Benchmark for rock-salt SrS (Fm-3m)

Direct gap: calculated: GW (G₀W₀@LDA) 4.61 eV; PBE0 4.69 eV; HSE06 3.98 eV; GW (G₀W₀@r2SCAN) 4.91 eV; LDA 2.66 eV; LC-ωPBE, on the r2SCAN+rVV10 structure 8.99 eV; PBEsol-1/2, on the r2SCAN+rVV10 structure 4.61 eV; mBJ 4.08 eV; HLE17, on the r2SCAN+rVV10 structure 3.91 eV; PBE 2.98 eV; GW (G₀W₀@PBE) 4.50 eV; PBE0@PBE 4.71 eV; r2SCAN 3.38 eV; PBEsol 2.77 eV | lab: 4.83 eV (smallest direct gap, NaCl structure, 2 K, at X)
Heat capacity at 300 K: calculated: r2SCAN 48 J/(K mol SrS); r2SCAN, quasi-harmonic to first order, at constant pressure 48 J/(K mol SrS); PBE 48.4 J/(K mol SrS); PBEsol, quasi-harmonic to first order, at constant pressure 48.2 J/(K mol SrS); PET-OMAD-S (machine-learned potential) 48.26 J/(K mol SrS); PBEsol 48.1 J/(K mol SrS); LDA 47.82 J/(K mol SrS) | lab: 48.7 J/(mol K) (heat capacity, 298.15 K, evaluated compilation); 48.6 J/(mol K) (heat capacity, cubic)
Entropy at 300 K: calculated: PET-OMAD-S (machine-learned potential) 68.9 J/(K mol SrS); PBEsol 67.78 J/(K mol SrS); PBE 69.76 J/(K mol SrS); r2SCAN 67.4 J/(K mol SrS); LDA 66.2 J/(K mol SrS) | lab: 68 J/(mol K) (standard entropy, cubic); 68.4 J/(mol K) (standard entropy)